First-principles data

[r2SCAN] ZnCdCa2S4 [#25]: electron effective mass = 0.27 m_e
[r2SCAN+U] Mo2Fe2MgO8Cl2 [#12]: free path beyond which half of the heat is carried at 300 K by the Boltzmann equation in r2SCAN+U = 11.9 nm, share of the heat-carrying phonons' scattering that is by four-phonon collisions at 300 K by the Boltzmann equation in r2SCAN+U = 16.0 %
[SOGGA] AgGeP [#160] (remark: doubtful: the gap is so narrow that the bands may be inverted): electron effective mass = 0.15 m_e
[r2SCAN+rVV10] C4H16Cl2N2O10 [P21/c]: volume = 8.6 Å³/atom [experimental value: volume = 9.26 Å³/atom (293 K, diffraction)]
[r2SCAN] SbP3O9 [Cc]: energy above hull = 0.0 meV/atom, cohesive energy = 5.04 eV/atom, density = 3.07 g/cm³, formation energy with spin-orbit coupling = -2.095 eV/atom
[HSE06] B1 InAs, uniaxial strain ∥ [110]: -4.5%, transverse dimensions constant: lowest optical phonon at the zone centre (negative if imaginary) = 96.32 cm⁻¹
[CHGNet 0.3.0 (machine-learned potential)] Ba2CoO3 [Immm]: lowest optical phonon at the zone centre (negative if imaginary) = 38.54 cm⁻¹
[r2SCAN+rVV10 shifted to the HSE06 gap] C14H18N6 [#2]: refractive index at 589 nm (at 57° from a) = 1.63, refractive index at 589 nm (at 35° from a) = 1.65, refractive index at 589 nm (at 37° from b) = 1.99
[HSE06] PtMo3Hf2 [#166]: bulk modulus = 219 GPa
[r2SCAN] Si0.94B0.06O1.09N0.587 glass (remark: a learned potential made the glass): static dielectric constant = 5.26
[HSE06] ZrHfSbAs [#186] (remark: doubtful: it includes the strain energy of another functional's geometry): energy relative to the P-6m2 order = -0.875 meV/atom
[rVV10] TiZrHf2Se8 [#12], free-standing 2D crystal, 3 layers thick: cleavage energy = 0.47 J/m2